{"formula": "ZnAl2As2Te", "sg": "Cc", "xc": "DFT-r2SCAN", "modulus of rigidity (G) [GPa]": 37, "tensile modulus [GPa]": 93}
{"formula": "rhombohedral Bi₈Te₃", "sg": "R-3m, #166", "xc": "r²SCAN with spin-orbit coupling", "signed inversion gap at the r2SCAN level (positive if normal, negative if inverted) [eV]": -0.80}
{"formula": "rhombohedral PbAl₂ZrO₆", "sg": "R32, #155", "xc": "LAK", "volume [Å3/atom]": 10.7}
{"formula": "orthorhombic PbSi₃CGe₃", "sg": "Pmm2, #25", "xc": "LAK", "volume [Å3/atom]": 21.3}
{"formula": "PbSnTe2", "sg": "R-3m", "xc": "DFT-HSE06", "remark": "doubtful: it includes the strain energy of another functional's geometry", "heat of formation [eV/atom]": -0.37}
{"formula": "SiBr2F10", "sg": "P21/c", "xc": "r²SCAN+rVV10", "hull distance [meV per atom]": 2, "cohesive energy of the solid [eV/atom]": 3.18, "D_calc [g/cm^3]": 3.53}
{"formula": "orthorhombic Sc₂ZrFe₄Ge₄", "sg": "Immm, #71", "xc": "DFT-r2SCAN", "largest sphere-integrated spin magnetic moment [μB]": 2.54, "E(best non-AM order) − E(best AM order) [meV per magnetic atom]": -14}
{"formula": "ZrFe3Ge2", "sg": "P63/mmc", "xc": "DFT-r2SCAN", "bulk modulus K [GPa]": 135}
{"formula": "hexagonal Hf₃Zr₃ZnSb₂", "sg": "P-62m, #189", "xc": "DFT-r2SCAN", "modulus of rigidity (G) [GPa]": 70.9, "tensile modulus [GPa]": 178, "Poisson's ratio": 0.26, "D_calc [g/cm^3]": 9.62, "bulk modulus B [GPa]": 121, "universal anisotropic index": 0.16}
{"formula": "chalcopyrite-type CuPN₂", "xc": "HSE06+D3", "theoretical minimum direct band gap [eV]": 3.69, "D_calc [g/cm^3]": 5.45}
{"formula": "cubic Ga₃Bi", "sg": "Pm-3m, #221", "xc": "DFT-r2SCAN", "number of electrons in occupied 4s states per Ga atom": 1.5, "occupied Ga 4s band center relative to the Fermi level [eV]": -4.83, "number of electrons in occupied 4p states per Ga atom": 1.6, "occupied Ga 4p band center relative to the Fermi level [eV]": -3.97, "number of electrons in occupied 6s states per Bi atom": 1.7, "occupied Bi 6s band center relative to the Fermi level [eV]": -10.51}
{"formula": "rhombohedral SrNiAuAg", "sg": "R3m, #160", "xc": "DFT-HSE06", "heat of formation [eV/atom]": -0.17}
{"formula": "monoclinic Sn₃TeS₃Se₂", "sg": "Cm, #8", "xc": "rVV10", "remark": "without LO-TO splitting", "highest phonon wavenumber at q = 0 (without LO–TO splitting) [cm⁻¹]": 273}
{"formula": "cubic PdCuAl₂", "sg": "Fm-3m, #225", "xc": "DFT-HSE06", "density of states within about 0.2 eV of the Fermi energy [states/eV per atom]": 0.167, "mean carrier speed at the Fermi energy [10⁵ m/s]": 14.66}
{"formula": "Li5AgS3", "sg": "C2/c", "xc": "DFT-r2SCAN", "volume [Å3/atom]": 16.2}
{"formula": "Gd3ONS2", "sg": "C2/m", "xc": "DFT-r2SCAN", "separation of the two highest valence bands in the VBM spin channel [eV]": 0.00}
{"formula": "hexagonal BaCuP", "sg": "P-6m2, #187", "xc": "DFT-r2SCAN", "average electronic dielectric constant": 11.35}
{"formula": "monoclinic Tm₂Al₃Si₂", "sg": "C2/m, #12", "case": "(001)-oriented surface, terminated by half a plane of Al over Al and Tm", "xc": "DFT-r2SCAN", "work function [eV]": 4.39}
{"formula": "scheelite lanthanum niobate", "xc": "optB86b-vdW", "theoretical band-gap energy [eV]": 4.12, "lab value": "LaNbO4 (monoclinic fergusonite, C2/c): band gap = 4.35 eV (powder, UV-vis diffuse reflectance)"}
{"formula": "tetragonal BeSiSb₂", "sg": "I-42d, #122", "case": "T = 300 K", "xc": "r²SCAN+rVV10", "lattice thermal conductivity (κ_l) along [100] [W m⁻¹ K⁻¹]": 82, "phonon thermal conductivity along b [W m⁻¹ K⁻¹]": 82, "LTC along the c-axis [W m⁻¹ K⁻¹]": 77}
{"formula": "K₂Cu(SeO₄)₂·6H₂O Tutton's salt", "xc": "DFT-r2SCAN", "saturation magnetic polarisation J_s [T]": 0.034}
{"formula": "Pnma LaYO₃(001) contacted by I4/mmm MoSi₂(101)", "xc": "r²SCAN+rVV10 with HSE06 band edges", "remark": "this method failed a lab check: a barrier's change between two metals on one substrate", "n-type SBH [eV]": 2.26, "p-type SBH [eV]": 4.09}
{"formula": "KIn2ClBr2", "sg": "I4/mmm", "xc": "DFT (LDA)", "theoretical band-gap energy [eV]": 1.53}
{"formula": "monoclinic Sr₂Ge₂Se₅", "sg": "P2₁/c, #14", "case": "N at the Se position, lattice site 4e (0.1, 0.09, 0.94), growth environment where the defect forms most readily", "xc": "r²SCAN+rVV10 with HSE06 band edges", "E_f(q = +1, E_F = E_VBM) [eV]": 2.49, "E_f(q = 0, E_F = E_VBM) [eV]": 2.87, "E_f(q = -1, E_F = E_VBM) [eV]": 3.33}
{"formula": "trigonal SrPtRuO₆", "sg": "P312, #149", "xc": "DFT-r2SCAN", "electronic density of states N(E_F) with SO coupling [per eV per atom]": 0.47}
{"formula": "monoclinic Ti₂Al₃", "sg": "C2/m, #12", "case": "(11-2)-oriented surface", "xc": "DFT-PBEsol", "work function [eV]": 4.42}
{"formula": "BiScO4", "sg": "P2/c", "case": "(110) surface", "xc": "DFT-r2SCAN", "surface energy σ [J m-2]": 1.03}
{"formula": "alpha-Hg", "sg": "R-3m", "xc": "r²SCAN+rVV10", "magnetic moment per atom [μB per atom]": 0.00}
{"formula": "GaBr2I", "sg": "P63/mmc", "xc": "SevenNet-l3i5 (machine-learned potential)", "remark": "without LO-TO splitting", "highest phonon wavenumber at q = 0 (without LO–TO splitting) [cm⁻¹]": 164}
{"formula": "tetradymite (Bi₂Te₂S)", "case": "Te self-interstitial, under the most favorable growth conditions for the defect", "xc": "r²SCAN+rVV10 with HSE06 band edges", "remark": "further charges may be stable", "E_f(q = +4, E_F = E_VBM) [eV]": 0.25, "E_f(q = +3, E_F = E_VBM) [eV]": 0.97, "E_f(q = +2, E_F = E_VBM) [eV]": 1.29, "E_f(q = +1, E_F = E_VBM) [eV]": 1.67, "E_f(q = -1, E_F = E_VBM) [eV]": 3.20}
{"formula": "hexagonal Y₃CuGeS₇", "sg": "P6₃, #173", "case": "Sb at the Ge position", "xc": "r²SCAN with HSE06 band edges", "number of unpaired electrons (q = +1)": 0.00, "number of unpaired electrons (q = 0)": 1, "number of unpaired electrons (q = -1)": 0.00}
{"formula": "Y2RuPt3Ga4", "sg": "P-4m2", "xc": "DFT-r2SCAN", "N(E_F) [per eV per atom]": 0.43}